Calculated properties

Pb₂Te₇O₁₆ (C2, No. 5) by PBE0 -> total magnetic moment per atom 0.0 μB per atom
VRu₄Ga₃ (I4/mmm, No. 139) by r2SCAN meta-GGA -> ħω_p 4.45 eV, RMS Fermi velocity 3.83 ×10⁵ m/s, ρ·λ 10.9 ×10⁻¹⁶ Ω m², lowest free-carrier plasma energy 3.85 eV, maximum plasma energy ħω_p 4.72 eV, resistivity–mean free path product along the best axis 10.4 ×10⁻¹⁶ Ω m²
Pt4Cu5Ag (Pmmm) by r2SCAN meta-GGA -> ΔEf -0.1 eV per atom
RbCoTiS₃ (P2₁/m, No. 11) by r2SCAN meta-GGA -> energy above the convex hull 1 meV per atom, cohesive energy 4.46 eV per atom, calculated density 3.68 g/cm^3
Hf₈N₅ (P4̄m2, No. 115) by r2SCAN meta-GGA -> ΔEf -1.5 eV per atom
2H-MoS₂ (P6₃/mmc, No. 194), iridium incorporated on the molybdenum sublattice by HSE06 hybrid DFT -> zero-phonon energy for hole capture at a centre of charge -1 0.87 eV, Franck-Condon shift dFC for capture of a hole by a center of charge -1 0.26 eV, mean phonon energy ħω for hole capture at q = -1 17 meV, classical hole capture barrier from the configuration coordinate diagram (initial charge -1) 0.36 eV, emission peak energy for radiative hole capture in charge state -1 0.61 eV, luminescence band width at 300 K for capture of a hole by the defect with charge -1 0.28 eV
ZnB₂O₄ (C2/c, No. 15) by r2SCAN meta-GGA -> EFG Vzz (Zn) -6.78 ×10²¹ V/m², asymmetry parameter of the electric field gradient at Zn 0.27, Zn quadrupolar coupling constant CQ (absolute value) 20.0 MHz, max. NQR freq. (Zn) 5.92 MHz, EFG Vzz (B) -0.52 ×10²¹ V/m², asymmetry parameter of the electric field gradient at B 0.75
CaNi4Zn8 (I4/mmm) by r2SCAN meta-GGA -> mean atoms-in-molecules (AIM) charge on Ca 1.37 e, mean atoms-in-molecules (AIM) charge on Ni -0.42 e, mean atoms-in-molecules (AIM) charge on Zn 0.04 e
CuTe2I (P21/c) by r2SCAN+rVV10 -> calculated VBM–CBM gap 0.9 eV [experimental value: optical gap 1.2 eV (single crystal, 298 K, spectral reflectance)]
IrO₂(110) (P4₂/mnm)/BaS(100) (Fm3̄m) stack by r2SCAN+rVV10 with HSE06 band edges (remark: this method failed a lab check: a barrier's change between two metals on one substrate) -> electron injection barrier 1.78 eV, hole injection barrier 1.28 eV
zinc-blende HgTe, -1.5% biaxial strain in the (001) plane by MACE-MPA-0 (machine-learned potential) -> wavenumber of the lowest-lying optical phonon at the Brillouin zone centre (negative if imaginary) 97.11 cm⁻¹
Y₈Au₃Te₄Se (R3̄m, No. 166) by r2SCAN+rVV10 -> volume-normalized absorption cross section of a small nanosphere in water (400–700 nm) 17 μm²/μm³, volume-normalized absorption cross section of a small nanosphere in water (700–1350 nm) 15 μm²/μm³
TlInS₂-III (P6₃/mmc, No. 194) by r2SCAN meta-GGA -> volume per atom 24 Å³/atom [experimental value: volume 23.63 Å³/atom (diffraction)]
ScHfTi₂Sb₂ (I4mm, No. 107), molybdenum incorporated on the titanium sublattice, 1 in 10 by DFT-LDA -> mean density of states in a window of roughly ±0.4 eV centred on EF 0.813 states/eV per atom
SrZnAsₓSb₁₋ₓF (x = 0.733) (P4/nmm, No. 129), random substitutional alloy by r2SCAN meta-GGA -> E_mix 6.7 meV per atom, interaction parameter Ω 0.138 eV per shared site, calculated density 5.42 g/cm^3, deviation from Vegard's law, (V − V_Vegard)/V_Vegard 0.2 %
CuV₂O₅ (Pmmn, No. 59) by r2SCAN+U -> volume per atom 14 Å³/atom
Sc₂FePt (P4/mmm, No. 123) by r2SCAN meta-GGA -> density of electronic states at εF 0.94 per eV per atom
NaY(PO₄)F (C2/m, No. 12), electrons in the conduction band by HSE06 + spin-orbit coupling -> thermoelectric power at 900 K and a carrier density of 1e+18 cm⁻³ -556 uV/K, thermoelectric power at 900 K and a carrier density of 1e+19 cm⁻³ -359 uV/K, thermoelectric power at 900 K and a carrier density of 1e+20 cm⁻³ -176 uV/K
Sn2O(CN2) (Pccn), (100) surface, ending in half a plane of N over half a plane of C, Sn, half a plane of N and O by r2SCAN meta-GGA -> average surface stress (fxx + fyy)/2 (positive in tension) 0.3 N/m
Sr5CaS6 (C2/m) by r2SCAN+rVV10 -> energy above the convex hull 10 meV per atom, cohesive energy 5.01 eV per atom, calculated density 3.50 g/cm^3
BaPbP₂O₇ (Pnma, No. 62) by r2SCAN meta-GGA -> electron effective mass 2.10 m₀
VCoPd₆ (P4/mmm, No. 123) by r2SCAN meta-GGA -> ΔEf -0.1 eV per atom
MnTi₂S₄ (C2/m, No. 12) by r2SCAN meta-GGA -> C11 127 GPa, C12 37.8 GPa, C13 33.6 GPa, C22 154 GPa, C23 32.6 GPa, C33 144 GPa
Tl₂HgGeTe₄ (I4̄2m, No. 121), p-type conduction by r2SCAN + spin-orbit coupling (remark: The undoped crystal's own electrons and holes change the coefficient by 10 μV/K or more up to 10¹⁹ per cm³ at 300 K, up to 10²⁰ at 600 K and up to 10²⁰ at 900 K, and the second set's often at heavier doping and lower temperature too. Those values, of which some even have their sign reversed, hang on the gap, and on giving electrons and holes the same relaxation time. r2SCAN usually makes a gap too narrow. HSE06 gives these bands a gap of 0.32 eV) -> highest power factor normalised by the relaxation time at 300 K with a Seebeck coefficient of magnitude no less than 100 microvolts per K 3.5 ×10¹⁰ W/(m K² s), highest power factor normalised by the relaxation time at 600 K with a Seebeck coefficient of magnitude no less than 100 microvolts per K 8.2 ×10¹⁰ W/(m K² s)
ZnAl3 (Pm-3m), (210) surface by r2SCAN meta-GGA -> surface formation energy 1.0 J m⁻²
LaCoP (I4₁md, No. 109) by r2SCAN + spin-orbit coupling -> spin magnetization μ₀M 0.20 T
Na5U2Cl12 (P-1) by r2SCAN+U -> ΔEf -2.1 eV per atom
BaB₂C₂ (P4/mbm, No. 127) by r2SCAN meta-GGA -> calculated VBM–CBM gap 0.0 eV
Cs₂Na₂NpSe₄ (C2/m, No. 12) by r2SCAN+rVV10 -> cohesive energy 3.63 eV per atom, calculated density 5.03 g/cm^3, formation energy with SOC -1.454 eV per atom
BaPd(010) (Cmcm)/BeAl₂O₄(010) (Pnma) by r2SCAN+rVV10 (remark: this method failed a lab check: work of separation) -> work of separation W_sep 1.43 J m⁻²
Sr₂PO₃N (Pnma, No. 62), (0 1 0) surface plane, terminated by O over Sr₂PON, from the bulk band edges by r2SCAN meta-GGA -> VBM depth below vacuum 5.0 eV
C₆H₁₃NO₄ (P2/c, No. 13) by r2SCAN+rVV10 -> C46 5.0 GPa